DFT results

- LiAgH2F8 [P-1]: DFT-r2SCAN Eg (r2SCAN, no SOC) 1.87 eV
- Ag₇S₂BrCl₂ [Imm2]: DFT-r2SCAN Eg (r2SCAN, no SOC) 0.83 eV
- IrSi3P3 [P1]: DFT-r2SCAN Eg (r2SCAN, no SOC) 1.13 eV [experiment: IrSi3P3 (Cm): smallest direct gap 1.8 eV (powder, diffuse reflectance)]
- La2InN3 [C2/c]: DFT-r2SCAN Eg (r2SCAN, no SOC) 2.05 eV
- ordered Rb₁.₅K₁.₅Bi [P3m1]: DFT-r2SCAN Eg (r2SCAN, no SOC) 0.28 eV
- C₂₃H₁₃NO₂ [P2₁/m]: DFT-r2SCAN Eg (r2SCAN, no SOC) 1.68 eV
- C₆H₁₄O₆ [P2₁]: DFT-r2SCAN Eg (r2SCAN, no SOC) 5.95 eV
- C24H24O2S6 [P-1]: DFT-r2SCAN Eg (r2SCAN, no SOC) 0.52 eV
- ordered Hf₀.₅Ti₀.₅O₂ [I4̄m2]: DFT-r2SCAN Eg (r2SCAN, no SOC) 2.63 eV [experiment: Hf0.5Ti0.5O2 (orthorhombic, Pbcn): optical gap 3.42 eV (film, annealed, indirect allowed transition, XPS Hf:Ti 0.38:0.62, optical absorption)]
- Mg(CH₂N₅)₂·4H₂O [P1̄]: DFT-r2SCAN Eg (r2SCAN, no SOC) 4.28 eV
- Sr₃TaN₃ [P6₃/m]: DFT-r2SCAN Eg (r2SCAN, no SOC) 1.20 eV
- C₁₆H₁₅NO₅ [P2₁]: DFT-r2SCAN Eg (r2SCAN, no SOC) 3.41 eV
- Li2Pb2US6 [C2/m]: DFT-r2SCAN Eg (r2SCAN, no SOC) 1.05 eV
- C₁₉H₁₁NO₃ [P1̄]: DFT-r2SCAN Eg (r2SCAN, no SOC) 2.22 eV
- RbNb(AsO₄)₂ [C2/m]: DFT-r2SCAN Eg (r2SCAN, no SOC) 3.00 eV
- K₃PaSe₈ [I4̄2m]: DFT-r2SCAN Eg (r2SCAN, no SOC) 1.39 eV
- Ba2Cd(OH)6 [P21/c]: DFT-r2SCAN Eg (r2SCAN, no SOC) 3.84 eV
- SrLaAgS₃ [Pnma]: DFT-r2SCAN Eg (r2SCAN, no SOC) 2.22 eV
- C₁₇H₂₀O₃ [P1̄]: DFT-r2SCAN Eg (r2SCAN, no SOC) 3.05 eV
- MgHg₂Cl₆ [P1̄]: DFT-r2SCAN Eg (r2SCAN, no SOC) 2.99 eV
- La₃CrN₅ [I4/mcm]: DFT-r2SCAN Eg (r2SCAN, no SOC) 0.70 eV
- AlPO4 [P6222]: DFT-r2SCAN Eg (r2SCAN, no SOC) 6.23 eV [experiment: AlPO4 (phase not stated): optical gap 8.1 eV]
- Ga₂SnGeS₆ [Fdd2]: DFT-r2SCAN Eg (r2SCAN, no SOC) 1.52 eV
- SrMg₃(P₂O₇)₂ [P2₁/c]: DFT-r2SCAN Eg (r2SCAN, no SOC) 6.14 eV